First-principles data

Task: estimate the PBEsol result for ZnMnP (P4/nmm) (remark: doubtful: it relaxed to a cell whose proportions differ from the given one's by over 8%).
Answer: formation energy -0.36 eV atom⁻¹

Q: What does PBEsol give for RbBeCl3 (#36)?
A: The formation energy is -1.75 eV atom⁻¹.

Task: estimate the r²SCAN result for Li4RhH5 (I4/mmm).
Answer: formation energy -0.40 eV atom⁻¹

Q: What does LDA give for BaZnAg3 (#107)?
A: The formation energy is -0.16 eV atom⁻¹.

Task: estimate the r²SCAN result for Nb2FeAl3 (P63/mmc).
Answer: formation energy -0.41 eV atom⁻¹

Q: What does MACE-MPA-0 (machine-learned potential) give for HfZr3C (#221)?
A: The formation energy is -0.23 eV atom⁻¹.

Q: What does r²SCAN+U+rVV10 give for CrI2Cl (#12)?
A: The formation energy is -0.83 eV atom⁻¹.

Q: What does r²SCAN+U+rVV10 give for KCoBr2F (#11)?
A: The formation energy is -1.65 eV atom⁻¹.

Q: What does r²SCAN give for FePt5 (C2/m)?
A: The formation energy is -0.19 eV atom⁻¹.

Task: estimate the LAK result for RuGa2 (#70).
Answer: formation energy -0.45 eV atom⁻¹
In the lab, it shows a formation enthalpy of -123 kJ/mol, or -0.4249 eV/atom (powder, high-temperature direct synthesis calorimetry).

Task: estimate the r²SCAN result for Ti2PSe (#187).
Answer: formation energy -1.25 eV atom⁻¹

Q: What does PBEsol give for In3Al3N4As2 (#156)?
A: The formation energy is -0.28 eV atom⁻¹.

Q: What does optB88-vdW give for monoclinic Bi2O3?
A: The formation energy is -1.38 eV atom⁻¹.
When Bi2O3 (P21/c) is measured, the formation enthalpy is -574 kJ/mol, or -1.19 eV/atom (monoclinic, 298 K).

Q: What does r²SCAN give for V2W6Al (#12)?
A: The formation energy is -0.03 eV atom⁻¹.

Task: estimate the r²SCAN result for Sr3Ir2O8 (#190).
Answer: formation energy -1.98 eV atom⁻¹

Q: What does r²SCAN+rVV10 give for BiSc6Te5 (#12)?
A: The formation energy is -1.22 eV atom⁻¹.

Task: estimate the r²SCAN result for ZrNi3Zn2 (P-3m1).
Answer: formation energy -0.32 eV atom⁻¹

Q: What does HSE06 give for Sr2NI (R-3m)?
A: The formation energy is -1.17 eV atom⁻¹.

Q: What does r²SCAN+U give for UNp2F11 (#72)?
A: The formation energy is -3.98 eV atom⁻¹.

Q: What does r²SCAN+U give for Mn2V3O8 (#29)?
A: The formation energy is -2.34 eV atom⁻¹.

Task: estimate the r²SCAN result for V6AuGa (#200).
Answer: formation energy -0.18 eV atom⁻¹

Q: What does PBEsol give for Sn2P3O10 (#8)?
A: The formation energy is -1.97 eV atom⁻¹.

Task: estimate the r²SCAN+U result for Cu2Fe3V(PO4)6 (#1).
Answer: formation energy -2.10 eV atom⁻¹

Q: What does PBEsol give for AlRu2B2 (P4/mbm)?
A: The formation energy is -0.36 eV atom⁻¹.

Task: estimate the PBEsol result for CrPt7 (#139).
Answer: formation energy -0.13 eV atom⁻¹

Q: What does PBE+D3 give for Li2WO3(TeO3) (#14)?
A: The formation energy is -1.92 eV atom⁻¹.

Task: estimate the HSE06 result for Rb2Ga2SeTe3 (#5).
Answer: formation energy -0.85 eV atom⁻¹

Task: estimate the HSE06 result for Ti8Ge15OsO48 (#1).
Answer: formation energy -2.11 eV atom⁻¹

Task: estimate the r²SCAN result for HgBe3I8 (Cc).
Answer: formation energy -0.57 eV atom⁻¹

Q: What does PBEsol give for Rb5CuSbAs (R3m)?
A: The formation energy is -0.30 eV atom⁻¹.

Q: What does MS2 give for orthorhombic Co2Si?
A: The formation energy is -0.31 eV atom⁻¹.
When Co2Si (Pnma) is measured, the formation enthalpy is -27.6 kcal/mol (298 K, listed as formation energy).

Q: What does MACE-MPA-0 (machine-learned potential) give for Ta2MoCo9 (R3m)?
A: The formation energy is -0.16 eV atom⁻¹.